Fe2Pd3Zn (space group Cmmm)
functional: r2SCAN meta-GGA
largest atomic moment: 3.31 μB
magnetisation: 0.00 T
size of the spin polarisation at Fermi level: 0.00 %
lead of parallel spins over the best other order: -20 meV per magnetic atom

TaIrAs (space group Pnma)
functional: r2SCAN meta-GGA
largest atomic moment: 0.22 μB
magnetisation: 0.00 T
size of the spin polarisation at Fermi level: 0.00 %
lead of parallel spins over the best other order: -4 meV per magnetic atom

ScMnPt2 (space group Pmmm)
functional: r2SCAN meta-GGA
largest atomic moment: 4.18 μB
magnetisation: 0.00 T
size of the spin polarisation at Fermi level: 0.00 %
lead of parallel spins over the best other order: -7 meV per magnetic atom

SrMn3S4 (space group P2/c)
functional: r2SCAN meta-GGA
largest atomic moment: 3.99 μB
magnetisation: 0.00 T
lead of parallel spins over the best other order: -333 meV per magnetic atom

Ca6PdSi2 (space group P-62m)
functional: r²SCAN+rVV10
remark: the magnetic order is undecided
largest atomic moment: 0.05 μB
magnetisation: 0.01 T
size of the spin polarisation at Fermi level: 9 %

La2NiMnO6 (space group P-62c)
functional: r²SCAN+U
largest atomic moment: 2.61 μB
magnetisation: 0.00 T
lead of parallel spins over the best other order: -33 meV per magnetic atom
experiment: La2NiMnO6 (P21/c): saturation moment per atom = 0.439 μB (polycrystal, 5 K, magnetization up to 5 T); La2NiMnO6 (double perovskite): ordered moment = 3 μB (ceramic, for Mn, neutron diffraction)

U4Os7Ge6 (space group Im-3m)
functional: r2SCAN meta-GGA
largest atomic moment: 1.82 μB
magnetisation: 0.29 T
size of the spin polarisation at Fermi level: 63 %
lead of parallel spins over the best other order: 33 meV per magnetic atom

Cr3BeN (space group Cmcm)
functional: r2SCAN meta-GGA
largest atomic moment: 1.86 μB
magnetisation: 0.00 T
size of the spin polarisation at Fermi level: 0.00 %